DFT results

When CdLaLuSiO6 in R3 is calculated with HSE06, the calculated smallest direct gap is 5.540 eV.

When Sr4Nb2O9 in P63/m is calculated with r²SCAN, the effective mass of conduction electrons within the a–b plane is 3.0 m_e and the electron effective mass along [001] is 4.4 m_e.

We ran r2SCAN+rVV10 on InPuOTe2 in P4/nmm and found that its magnitude of ms(Pu) with SOC is 3.97 μB and its net spin moment with SOC is 4.44 μB per formula unit.

When ZrAuAl in F-43m is calculated with rev-vdW-DF2, the minimum optical phonon frequency ω_min at the Γ point (imaginary modes negative) is 192.8 cm⁻¹.

We ran r2SCAN+U on V6F13 in P-1 and found that its mean net atomic charge of V from Bader analysis is 1.71 e and its mean net atomic charge of F from Bader analysis is -0.79 e.

When the F_i–Si_Zr pair in m-ZrO2 is calculated with HSE06 (remark: Si_Zr–F_i can rearrange into a lower defect), the net spin moment at charge -1 is 0 μB.

We ran r2SCAN+U+rVV10 on KHg2MnCl8 in P-1 and found that its n(K 3p) per atom summed over filled states is 6.0, its normalized first moment of the occupied K 3p projected density of states about the VBM is -11.78 eV, its n(Hg 5d) per atom summed over filled states is 10, its normalized first moment of the occupied Hg 5d projected density of states about the VBM is -5.33 eV, its n(Mn 3d) per atom summed over filled states is 5.1 and its normalized first moment of the occupied Mn 3d projected density of states about the VBM is -3.53 eV.

When glassy ITZO (Zn:Sn:In = 42:37:21) is calculated with r2SCAN+rVV10 (remark: a learned potential made the glass; this method failed its lab check; its conductivities tend to be low), the Allen–Feldman κ at 600 K is 0.902 W/(m·K).

When CrGe2 in I4/mmm is calculated with LDA, the minimum optical phonon frequency ω_min at the Γ point (imaginary modes negative) is 190.6 cm⁻¹.

We ran LAK on Ga5AlN3As3 in P3m1 (+2.4% biaxial strain in the (0001) plane) and found that its electronic DOS in a window of about ±0.4 eV centered on the Fermi energy is 0.079 states/eV per atom.

In the lab, CoNi3 (alloy, Fm-3m) shows an ordered moment of 1.9 μB (for Co, neutron diffuse scattering) and a saturation moment per atom of 0.9625 μB (magnetic induction). We ran r²SCAN on CoNi3 in P63/mmc and found that its maximum local moment m_max is 2.08 μB, its magnetisation μ0M is 1.15 T, its Fermi-level spin polarization magnitude is 78 % and its E(lowest non-FM order) − E(FM) is 70 meV per magnetic atom.

We ran GGA-PBEsol on MgZn4Te5 in I-4m2 and found that its minimum optical phonon frequency ω_min at the Γ point (imaginary modes negative) is 35.59 cm⁻¹, its orientationally averaged electronic relative permittivity εr,∞ is 8.248, its κl,avg (300 K) is 11.12 W/(m·K), its 300 K lattice thermal conductivity (LTC) transverse to the c axis is 12.91 W/(m·K), its orientation-averaged phonon thermal conductivity at 300 K for isotopically pure material is 11.45 W/(m·K) and its long-wavelength index of refraction (isotropic average) is 2.872.